Q: What does r2SCAN+rVV10 with HSE06 band edges give for a F substitutional on Te in scandium indium telluride ScInTe₃ (space group Cmc2₁) (site 4a at 0 0.4 0.69, in the growth that favours it most)?
A: The formation energy with Fermi level in mid gap is 1.30 eV.

Experiment gives CdGeP2 (I-42d) a Debye temperature of 340 K.
Q: What does r2SCAN give for chalcopyrite CdGeP₂ (space group I4̄2d)?
A: The highest phonon frequency is 392 cm-1, the highest longitudinal phonon frequency at gamma is 392 cm-1, the mean phonon frequency is 222 cm-1, the Debye temperature of the mean phonon frequency is 425 K, the widest phonon gap is 42 cm-1 and the zero point energy is 41.2 meV/atom.

Task: estimate the r2SCAN result for PdAg6Zn10 (space group P-31m).
Answer: colour CIELAB (L*) 87, colour CIELAB (a*) 4, colour CIELAB (b*) 1 and colour CIELAB (C*) 4

Q: What does r2SCAN+rVV10 give for La₃Si₂O (space group C2/c)?
A: The formation energy is -1.52 eV per atom.

Task: estimate the r2SCAN result for the calcium scandium hydride CaScH₅ (space group C2/c).
Answer: formation energy -0.60 eV per atom

Task: estimate the r2SCAN + SOC result for the magnesium mercury cadmium telluride MgHg₂CdTe₄ (space group I4̄2m) (remark: The undoped crystal's own electrons and holes change the coefficient by 10 μV/K or more up to 10¹⁸ per cm³ at 600 K and up to 10¹⁹ at 900 K, and the second set's often at heavier doping and lower temperature too. Those values, of which some even have their sign reversed, hang on the gap, and on giving electrons and holes the same relaxation time. r2SCAN usually makes a gap too narrow. HSE06 gives these bands a gap of 0.85 eV).
Answer: undoped conductivity over relaxation time (a, 300 K) 6e-05 ×10¹⁸ per Ω m s, undoped conductivity over relaxation time (a, 600 K) 0.023 ×10¹⁸ per Ω m s, undoped conductivity over relaxation time (a, 900 K) 0.21 ×10¹⁸ per Ω m s, undoped conductivity over relaxation time (c, 300 K) 5.4e-05 ×10¹⁸ per Ω m s, undoped conductivity over relaxation time (c, 600 K) 0.021 ×10¹⁸ per Ω m s and undoped conductivity over relaxation time (c, 900 K) 0.19 ×10¹⁸ per Ω m s

Q: What does r2SCAN shifted to the HSE06 gap give for TiPbTeO₆ (space group P3̄1c)?
A: The refractive index at long wavelengths is 2.11, the electronic permittivity is 4.45, the refractive index at 589 nm is 2.18, the birefringence at long wavelengths is 0.047, the birefringence at 589 nm is 0.044 and the onset of direct absorption at 1 per μm is 3.90 eV.

Task: estimate the r2SCAN+rVV10 with HSE06 band edges result for Al on Si's site in Cu2HgSiTe3Se (space group Cm).
Answer: transition level above valence band (0/-1) 0.02 eV and transition level below conduction band (0/-1) 0.68 eV

Task: estimate the r2SCAN result for the neptunium plutonium nitride NpPu₂N₃ (space group Immm).
Answer: sizes of spin moments (with spin-orbit coupling, Np) 2.51 μB and sizes of spin moments (with spin-orbit coupling, Pu) 4.03 μB

Q: What does HSE06 give for C₁₀H₁₇N₃PbS₂ (space group P1̄)?
A: The computed band gap is 2.89 eV.

Task: estimate the r2SCAN + SOC result for electrons in orthorhombic SiP (space group Cmc21).
Answer: Seebeck coefficient at 900 K (doping 1e+18 per cm³) -726 μV/K, Seebeck coefficient at 900 K (doping 1e+19 per cm³) -528 μV/K, Seebeck coefficient at 900 K (doping 1e+20 per cm³) -332 μV/K and Seebeck coefficient at 900 K (doping 1e+21 per cm³) -152 μV/K

Task: estimate the r2SCAN result for intermetallic CaHgSn (space group P6₃mc).
Answer: density 7.56 g/cm³, energy above competing phases -44 meV/atom, cohesive energy 2.53 eV/atom and states at Fermi level 0.12 per eV per atom

Task: estimate the r2SCAN result for the radium osmium fluoride RaOsF₆ (space group R3̄m).
Answer: net magnetic moment 0.25 μB per atom

Task: estimate the r2SCAN result for the (112) face of barium palladium phosphide Ba₃Pd₄P₄ (space group Pmmm) (remark: on (112), S next to Ba, H to Pd).
Answer: energy of H2S's fragments side by side in r2SCAN -0.82 eV and transition-state energy for splitting H2S in r2SCAN -0.719 eV

Q: What does r2SCAN give for the sodium lithium tantalum oxide NaLi₆TaO₆ (space group R3̄m)?
A: The field gradient Vzz (O) is 1.91 ×10²¹ V/m², the field gradient's asymmetry (O) is 0.51, the quadrupole coupling size (O) is 1.18 MHz and the highest NQR line (O) is 0.338 MHz.

Task: estimate the r2SCAN+U+rVV10 result for RbTlMn2Br6 (space group C2/c).
Answer: nearest neighbours (Mn–Br) 2.47 Å, nearest neighbours (Tl–Br) 3.19 Å and nearest neighbours (Rb–Br) 3.46 Å

Q: What does r2SCAN give for intermetallic MoNiRh₂ (space group Pmmn)?
A: The bulk modulus is 278 GPa.

Task: estimate the HSE06 result for intermetallic Sc₂Rh₄ZnAl (space group P4/mmm) (remark: without LO-TO splitting).
Answer: highest zone-center phonon frequency 358 cm⁻¹

Task: estimate the Boltzmann equation in PBEsol result for spinel Co₂MgO₄ (temperature: 300).
Answer: mean lattice thermal conductivity at 300 K by the Boltzmann equation in PBEsol 50.76 W/(m K), lattice thermal conductivity in its worst direction at 300 K by the Boltzmann equation in PBEsol 50.76 W/(m K), ratio of the best direction's lattice thermal conductivity to the worst's at 300 K by the Boltzmann equation in PBEsol 1.00, mean width of the phonons, as a share of their frequency, at 300 K by the Boltzmann equation in PBEsol 0.48 % and share of the lattice thermal conductivity that is tunnelling between modes at 300 K by the Boltzmann equation in PBEsol 2.10 %

Q: What does MACE-MPA-0 (machine-learned potential) give for the potassium cadmium hydride K₃CdH₅ (space group I4/mcm)?
A: The lowest optical phonon at the zone centre (negative if imaginary) is 49.61 cm⁻¹.

Q: What does r2SCAN+rVV10 give for the rubidium yttrium copper antimonide RbYCu₂Sb₂ (space group P3̄m1)?
A: The absorption of a small sphere in water (400 to 700 nm) is 14 μm²/μm³ and the absorption of a small sphere in water (700 to 1350 nm) is 1.7 μm²/μm³.

Q: What does r2SCAN give for intermetallic Ba₅Ag (space group C2/m)?
A: The bulk modulus is 11 GPa.

Q: What does r2SCAN+rVV10 with dielectric-dependent hybrid r2SCAN band edges give for a cubic ZnTe (110)/tetragonal CdZnTe₂ (100) [zincblende (110)] junction, lattice match 2 (remark: not checked against measurements)?
A: The valence offset (film less substrate) is -0.01 eV and the conduction offset (film less substrate) is 0.48 eV.

Q: What does G0W0 from r2SCAN give for Sc₂Si₂O₇ (space group P2₁/c)?
A: The computed band gap by G0W0 is 8.06 eV.

Q: What does r2SCAN give for TiCo5 (space group Cmmm)?
A: The reflectance (450 nm) is 61 %, the reflectance (550 nm) is 59 %, the reflectance (633 nm) is 58 % and the reflectance (650 nm) is 58 %.

Q: What does MACE-MPA-0 (machine-learned potential) give for Ga₇P₂N₄Sb (space group R3m)?
A: The formation energy is -0.18 eV per atom.

Q: What does r2SCAN+rVV10 give for Ba3Ca2Bi4 (space group C2/m)?
A: The states at the Fermi level is 0.25 per eV per atom.

Task: estimate the HSE06 + SOC result for W₃Te₂Se₄ (space group P6̄m2).
Answer: undoped conductivity over relaxation time (a, 600 K) 0.0057 ×10¹⁸ per Ω m s and undoped conductivity over relaxation time (a, 900 K) 0.11 ×10¹⁸ per Ω m s

Task: estimate the r2SCAN+U result for PbV2O6 (space group C2/m).
Answer: volume 15.3 Å³ per atom

Q: What does r2SCAN+rVV10 and r2SCAN give for MoZnTeO₆ (space group P2₁2₁2)?
A: The elastic constant (C11) is 178 GPa, the elastic constant (C12) is 83.6 GPa, the elastic constant (C13) is 36.3 GPa, the elastic constant (C22) is 156 GPa, the elastic constant (C23) is 19.8 GPa and the elastic constant (C33) is 87.6 GPa.

Q: What does r2SCAN give for Pd5PtCu2 (space group I4/mmm)?
A: The volume is 14.1 Å³ per atom.

Task: estimate the r2SCAN result for the (101) face of SnCa₄Se₄S (space group C2/m).
Answer: surface energy 0.39 J/m²